Compound & Space group & Case & Functional & Remark & Result & experiment \\
\hline
CuSnAs2 & Pmn21 & - & DFT-r2SCAN & - & unscreened Drude ħω_p 3.68 eV; smallest eigenvalue of the unscreened plasma frequency tensor 3.08 eV; lowest plasmon excitation energy 15.75 eV; solar-weighted absorptance of an optically thick sample 54 %; luminous transmittance of a 10 nm thick film 40 %; energy width ΔE of the hyperbolic window 0.00 eV & - \\
Bi2S4Sn & C2/m & - & r2SCAN+rVV10 & - & C46 3.2 GPa & - \\
AlN2Sc & I41/amd & under 12 GPa & DFT-PBEsol & - & lattice parameter a 4.276 Å; c-axis lattice parameter 8.254 Å; ρ_calc 4.398 g/cc; mean nearest-neighbour distance 2.011 Å; distance from aluminum to the closest atom in its first coordination shell 1.967 Å; longest Al bond length in the first coordination shell 2.140 Å & - \\
Cl6CsNbTl & C2/c & - & r2SCAN+rVV10 & - & Nb magnetic moment 0.63 Bohr magnetons & - \\
As2NbZr & P63mc & - & TM & doubtful: it includes the strain energy of another functional's geometry & ΔE_f -0.87 eV per atom & - \\
C3H7SbO2 & P-1 & - & MACE-MPA-0 (machine-learned potential) & doubtful: it includes the strain energy of another functional's geometry & ΔE_f -0.34 eV per atom & - \\
As2In5N2Sb & R3m & - & r2SCAN+SOC & - & computed bandgap energy 0.00 eV & - \\
K2Se2SnTe & P-1 & - & r2SCAN+rVV10 & - & EFG tensor eigenvalue V_zz for Sn 11.9 ×10²¹ V/m²; η_Q(Sn) 0.85; EFG tensor eigenvalue V_zz for Te -48.7 ×10²¹ V/m²; η_Q(Te) 0.50 & - \\
FeO6SrTe & P-31c & - & r2SCAN+U & - & EFG tensor eigenvalue V_zz for Sr -5.38 ×10²¹ V/m²; η_Q(Sr) 0.28; magnitude of e²qQ/h at the Sr site 39.7 MHz; highest nuclear quadrupole resonance frequency of strontium 6.57 MHz; EFG tensor eigenvalue V_zz for Fe -1.66 ×10²¹ V/m²; η_Q(Fe) 0.98 & - \\
La3As2S & P-3m1 & - & DFT-r2SCAN & - & ΔE_f -2.07 eV per atom & - \\
Ba3O11Te4 & P-1 & T/K = 300 & DFT-r2SCAN & - & κ_L along a in a single 100 nm grain 0.77 W/m-K; κ_L ∥ b (within one 100 nm grain) 0.61 W/m-K; grain-interior phonon thermal conductivity parallel to c at 100 nm grain size 0.64 W/m-K & - \\
rhombohedral boron nitride & - & under uniaxial strain of +1% in the [11-20] direction & DFT (LDA) & - & computed bandgap energy 3.88 eV & unstrained BN (3-layer polytype, R3m): optical gap = 5.95 eV (8 K, micro-photoluminescence) \\
AgGa2Pd3 & P4/mmm & - & DFT-r2SCAN & - & EFG tensor eigenvalue V_zz for Ag -1.71 ×10²¹ V/m²; η_Q(Ag) 0.00; EFG tensor eigenvalue V_zz for Ga -0.76 ×10²¹ V/m²; η_Q(Ga) 0.00; magnitude of e²qQ/h at the Ga site 3.15 MHz; highest nuclear quadrupole resonance frequency of gallium 1.58 MHz & - \\
RhSi3Y & I4mm & - & DFT-r2SCAN & - & ΔE_f -0.80 eV per atom & - \\
Cs2NaCmBr6 & Fm-3m & - & r2SCAN+rVV10 & - & m*_DOS (electrons) 19 mₑ; N_c at 300 K 2.1e+21 cm⁻³; spacing of the two lowest conduction bands in the spin channel of the CBM 0.12 eV; energy distance to the bottom of the conduction band of opposite spin 0.96 eV; effective hole mass 2.5 mₑ; m*_DOS,h 4.1 mₑ & - \\
La6AgSi2 & Immm & - & DFT-r2SCAN & - & resistivity × MFP, worst axis 49.1 ×10⁻¹⁶ Ω m²; transport spin polarization P_t -2 % & - \\
Al4Cu & R-3m & - & EAM (force field) & without LO-TO splitting & ω_max(Γ) 323 cm^-1 & - \\
CClLaN2 & P21/m & nitrogen-site vacancy, Wyckoff position 2e at (0.57, 0.25, 0.84), chemical potentials fixed by the host's decomposition products & r2SCAN with HSE06 band edges & - & midgap formation energy 1.23 eV & - \\
Rb2ScGaBr6 & R-3 & - & r2SCAN+rVV10 & - & EFG tensor eigenvalue V_zz for Rb 1.65 ×10²¹ V/m²; η_Q(Rb) 0.00; magnitude of e²qQ/h at the Rb site 5.32 MHz; highest nuclear quadrupole resonance frequency of rubidium 2.66 MHz; EFG tensor eigenvalue V_zz for Sc 0.28 ×10²¹ V/m²; η_Q(Sc) 0.00 & - \\
Nb5Ni & P4/mmm & - & AM05 & - & mean atomic volume 16.5 Å³ per atom & Nb5Ni (Fd-3m): volume = 16.44 Å³/atom (diffraction) \\
H6Na3Rh & Pnma & - & DFT-r2SCAN & - & E above hull 0.0 meV per atom; cohesive energy (E_coh) 2.68 eV per atom; ρ_calc 2.58 g/cc & - \\
Co3Mn & Pmmn & - & DFT-r2SCAN & - & partial DOS of Mn 3d states at E_F per eV and Mn atom 0.39; partial DOS of Co 3d states at E_F per eV and Co atom 0.88 & - \\
HOSeY & P21/m & biaxially strained by -3% in the (001) plane & DFT-HSE06 & - & computed direct band gap 3.530 eV; strain energy per atom 13.22 meV per atom; mean in-plane stress (negative in compression) -4.293 GPa & - \\
SrFeF5 & C2/c & - & r2SCAN+U & - & E above hull 32 meV per atom; ρ_calc 3.52 g/cc & - \\